Computed values

| Crystal | Symmetry | Method | Result | experimental value |
|---|---|---|---|---|
| TcCs2Cl2F4 | C2/m | r²SCAN+rVV10 | largest spin magnetic moment in an atom-centered sphere 1.69 Bohr magnetons | - |
| Ti4NiZn3 | P4/mmm | r2SCAN | largest spin magnetic moment in an atom-centered sphere 0.71 Bohr magnetons | - |
| Nb2Ni9Pd | P4/mmm | r2SCAN | largest spin magnetic moment in an atom-centered sphere 0.60 Bohr magnetons | - |
| AlCr4Hf | F-43m | r2SCAN | largest spin magnetic moment in an atom-centered sphere 2.46 Bohr magnetons; energy change from the most favourable altermagnetic order to the most favourable competing order -18 meV per magnetic atom | - |
| Ba3MnSb2O9 | P-3m1 | r²SCAN+U | largest spin magnetic moment in an atom-centered sphere 4.20 Bohr magnetons | Ba3MnSb2O9 (C2/c): ordered moment = 4.08 μB (for Mn, 2.3 K, powder neutron diffraction) |
| Cr2Ag2PS6 | C2/m | r2SCAN | largest spin magnetic moment in an atom-centered sphere 2.58 Bohr magnetons | - |
| BiNiPtO6 | P42nm | r²SCAN+U | largest spin magnetic moment in an atom-centered sphere 1.69 Bohr magnetons; energy change from the most favourable altermagnetic order to the most favourable competing order -15 meV per magnetic atom | - |
| Rb3Cm(PO4)2 | P-3m1 | r2SCAN | largest spin magnetic moment in an atom-centered sphere 6.41 Bohr magnetons | - |
| Al3Co2Sr | Cmcm | r2SCAN | largest spin magnetic moment in an atom-centered sphere 1.34 Bohr magnetons | - |
| MnHgNaCl6 | C2/c | r²SCAN+U+rVV10 | largest spin magnetic moment in an atom-centered sphere 3.79 Bohr magnetons | - |
| FeW4Nb5 | P4/mmm | r2SCAN | largest spin magnetic moment in an atom-centered sphere 2.10 Bohr magnetons | - |
| Fe3YSi2 | P6/mmm | r2SCAN | largest spin magnetic moment in an atom-centered sphere 2.29 Bohr magnetons | - |
| CrV4Si3 | I4/mcm | r2SCAN | largest spin magnetic moment in an atom-centered sphere 1.68 Bohr magnetons | - |
| WRhCr2O8 | Cmmm | r²SCAN+U | largest spin magnetic moment in an atom-centered sphere 2.27 Bohr magnetons | - |
| Ti4CaTe8 | R-3m | r²SCAN+rVV10 | largest spin magnetic moment in an atom-centered sphere 0.69 Bohr magnetons | - |
| AlMoTi6 | R-3m | r2SCAN | largest spin magnetic moment in an atom-centered sphere 1.22 Bohr magnetons | - |